First-principles data

Ti₃NP (space group I4/mcm, #140) by DFT-PBEsol -> calculated bandgap 0.0 eV
MgHf₂Ti (space group P4/mmm, #123) by MACE-MPA-0 (machine-learned potential) (remark: without LO-TO splitting) -> highest-frequency Γ mode without LO–TO splitting 239 1/cm
Ba3Sc2O5F2 (space group I4/mmm), electrons by r²SCAN with spin–orbit coupling -> thermopower at 300 K for a doping level of 1e+18 cm⁻³ -478 uV/K, thermopower at 300 K for a doping level of 1e+19 cm⁻³ -291 uV/K, thermopower at 300 K for a doping level of 1e+20 cm⁻³ -162 uV/K, thermopower at 300 K for a doping level of 1e+21 cm⁻³ -76 uV/K
orthorhombic Y₄C₅ (010)/tetragonal Nb₄O₅ (100) by r²SCAN+rVV10 -> work per unit area to separate the interface into two free surfaces 3.35 J/m^2, minimum interfacial distance 1.99 angstrom, CPD -1.29 eV
Cs₂PdBrCl₅ (space group I4mm, #107) by r²SCAN+rVV10 -> ΔE_hull 2 meV per atom, cohesive energy per atom 3.03 eV/atom, density ρ 3.94 g/cm3
NdTaO₄ (space group C2/c, #15) by DFT (r2SCAN) -> density ρ 8.11 g/cm3, energy relative to competing phases -61 meV per atom
Ni₂Pt (space group Cmcm, #63) by DFT (r2SCAN) -> C_abs/V of a small sphere in water (400–700 nm) 13 μm²/μm³, C_abs/V of a small sphere in water (700–1350 nm) 3.3 μm²/μm³
Y4AsTe3 (space group Pm-3m) by r²SCAN, for the best-conducting or the mean polarisation -> energy of the first plasmon for the polarisation of highest conductivity or averaged over polarisations 1.80 eV
cubic zirconium nitride (100)/tetragonal barium titanate (100) by r²SCAN+rVV10 (remark: this method failed a lab check: work of separation) -> work per unit area to separate the interface into two free surfaces 1.98 J/m^2
Ba₂MgZrS₅ (space group Cmc2₁, #36) by r²SCAN and r²SCAN+rVV10 (remark: signs depend on the cell's orientation) -> ionic contribution to the Pockels coefficient r51 1.64 pm/V, ionic contribution to the Pockels coefficient r13 0.88 pm/V, ionic contribution to the Pockels coefficient r33 0.69 pm/V, ionic contribution to the Pockels coefficient r23 0.50 pm/V, ionic contribution to the Pockels coefficient r42 0.47 pm/V
Ca₃NbN₃ (space group Cmcm, #63), absolute temperature 300 K by DFT (r2SCAN) -> phonon thermal conductivity 6.4 W/mK, lattice thermal conductivity κl in the absence of isotopic disorder 6.4 W/mK, κph with boundary scattering for 100 nm grains 4.2 W/mK, lattice contribution to the thermal diffusivity 3.2 mm²/s, CV/V 2.01 MJ/(m³ K), heat-capacity-weighted anharmonic linewidth-to-frequency ratio in percent 1.8
Ba₂CeUSe₆ (space group P2₁/c, #14) by r²SCAN+rVV10 -> V/N 32 Å³/atom
TaNiSe₃ (space group Ama2, #40) by r²SCAN+rVV10 -> exfoliation energy per unit area 15.0 meV Å⁻², layer exfoliation energy (ΔE_exf) 31 meV per atom, interlayer binding energy for an energetically more favourable stacking 26.8 meV Å⁻², N(EF) of the monolayer 0.56 per eV per atom, monolayer WF 5.41 eV
HfRuGa₅ (space group P4/mmm, #123), neutral C interstitial, 28-atom supercell, elemental reference states by hybrid DFT (HSE06) (remark: doubtful: it includes the strain energy of another functional's geometry) -> formation energy E_f 1.6 eV
Rb₂FeSe₂ (space group Ibam, #72) by DFT (r2SCAN) -> net spin moment 0.8 μ_B/atom
ScZr₄Zn (space group P4/mmm, #123) by DFT (r2SCAN) -> net spin moment 0.0 μ_B/atom
Cu₂CdGeTe₂Se₂ (space group Fmm2, #42), substitutional F on the Te site by r²SCAN+rVV10 with HSE06 band edges -> trap level Et − Ev (+/-) 0.29 eV, trap depth Ec − Et (+/-) 0.32 eV
Ge₁₀Sb₂₈Se₄₂S₂₀ glass by r²SCAN+rVV10 (remark: a learned potential made the glass; its conductivities tend to be high) -> Cahill minimum lattice thermal conductivity at 300 K 0.27 W/mK, Cahill-Pohl lower limit to the thermal conductivity at high T 0.27 W/mK, longitudinal sound velocity 2.27 km/s, transverse elastic wave velocity 1.22 km/s
Hf₃Cu₂Ge₃ (space group Cmcm, #63) by DFT (r2SCAN) -> net spin moment 0.0 μ_B/atom
lead (100) contact to gallium(II) sulfide monolayer by r²SCAN+rVV10 with HSE06 band edges (remark: this method failed a lab check: a barrier's change between two contacts, against spectra) -> electron injection barrier 0.454 eV, hole injection barrier 2.82 eV
Ni₃Zn₂In (space group P4/mmm, #123) by DFT (r2SCAN) -> spectral reflectance R(λ) at 450 nm 32 %, spectral reflectance R(λ) at 550 nm 48 %, spectral reflectance R(λ) at 633 nm 59 %, spectral reflectance R(λ) at 650 nm 60 %
Sr₂GeTe₂S₂ (space group P2₁/m, #11), CB electrons by HSE06 with spin–orbit coupling -> thermopower at 900 K for a doping level of 1e+18 cm⁻³ -556 uV/K, thermopower at 900 K for a doping level of 1e+19 cm⁻³ -369 uV/K, thermopower at 900 K for a doping level of 1e+20 cm⁻³ -186 uV/K, thermopower at 900 K for a doping level of 1e+21 cm⁻³ -81 uV/K
brannerite-type CdV2O6 (space group C2/m), interstitial H by r²SCAN with HSE06 band edges -> trap level Et − Ev (+/0) 2.44 eV, trap depth Ec − Et (+/0) 1.25 eV
BaAl₂O₄ (space group C2, #5), uniaxial [001] strain of -1.2% by rigid-ion Morse (force field) -> V/N 15 Å³/atom; vs experiment: unstrained BaAl2O4 (P6322): volume 14.88 Å³/atom (diffraction)